DFT results

6H-Ba₃NdRu₂O₉ by r2SCAN (remark: has imaginary modes; without LO-TO splitting) → ω_max(Γ) 793 cm^-1
Ti₆Ga₂C (space group P4/mmm, #123) by r2SCAN (remark: has imaginary modes; without LO-TO splitting) → ω_max(Γ) 694 cm^-1
CS₂ (space group P4₂/mnm, #136) by CHGNet 0.3.0+D3(BJ) (machine-learned potential) (remark: doubtful: it relaxed to a cell whose proportions differ from the given one's by over 8%; without LO-TO splitting) → ω_max(Γ) 1696 cm^-1 [lab value: CS2 (Cmce): highest zone-centre phonon = 1530 cm⁻¹ (ATR infrared)]
HfTaAl (space group P63/mmc) by vdW-DF (remark: without LO-TO splitting) → ω_max(Γ) 327 cm^-1